Simulation summary

- InScN2 (R3m): PET-OMat-S+D3(BJ) (machine-learned potential) average volume per atom 15.0 Å³/atom
- D022 titanium trialuminide: PBE average volume per atom 15.9 Å³/atom
- TaInSe2 (P-6m2): r2SCAN average volume per atom 22.8 Å³/atom
- LiAuO2H2 (Ibam): r²SCAN+D4 average volume per atom 11.0 Å³/atom
- Pd7Te4 (P-43m): r2SCAN average volume per atom 21.4 Å³/atom
- Na2HgO2 (I4/mmm): r2SCAN average volume per atom 15.2 Å³/atom; vs lab value: volume 15.58 Å³/atom (diffraction)
- WMoSe3Te (P3m1), superlattice with 1/1 periodicity: PET-OMat-S+D3(BJ) (machine-learned potential) average volume per atom 20.9 Å³/atom
- Cs2GeF6 (Fm-3m): PET-MAD-S 1.6+D3(BJ) (machine-learned potential) average volume per atom 19.7 Å³/atom; vs lab value: volume 20.18 Å³/atom (diffraction)
- Al2CaP2 (P63/mmc): r2SCAN average volume per atom 21.3 Å³/atom
- Ni3CuO4 (Pm-3m): r2SCAN average volume per atom 9.1 Å³/atom
- Cd4TeS3 (P-43m): PBEsol average volume per atom 27.0 Å³/atom
- PtIrLaSi (Cmcm): r2SCAN average volume per atom 19.4 Å³/atom
- IrRaSb (P213): r2SCAN average volume per atom 30.4 Å³/atom
- LaRh6ZnGe3 (P-6m2): PBE average volume per atom 16.1 Å³/atom
- GaIn2AsTe3 (Pmm2): HSE06 average volume per atom 32.6 Å³/atom
- Fe2Cs2O3Se (R32): r2SCAN average volume per atom 22.8 Å³/atom
- cubic Sn2K2O3: r²SCAN+rVV10 average volume per atom 20.2 Å³/atom; vs lab value: Sn2K2O3 (R-3m): volume 21.28 Å³/atom (diffraction)
- lithium hexafluorophosphate (R-3): r²SCAN+rVV10 average volume per atom 13.0 Å³/atom
- Rb4I3Br (Cmmm): r²SCAN+rVV10 average volume per atom 46.5 Å³/atom
- B2NAs (P-4m2), -1.5% uniaxial strain along [110]: PBE average volume per atom 9.6 Å³/atom
- CsLiCd2Bi2 (P-3m1): r2SCAN average volume per atom 33.1 Å³/atom
- PtPdBr4 (R-3): r²SCAN+rVV10 average volume per atom 30.1 Å³/atom
- GaScN2 (R-3m), +1% (0001) biaxial strain: PET-MAD-S 1.6 (machine-learned potential) average volume per atom 10.5 Å³/atom
- Cd2Pd11Ba2Ra2 (R-3m): r2SCAN average volume per atom 22.3 Å³/atom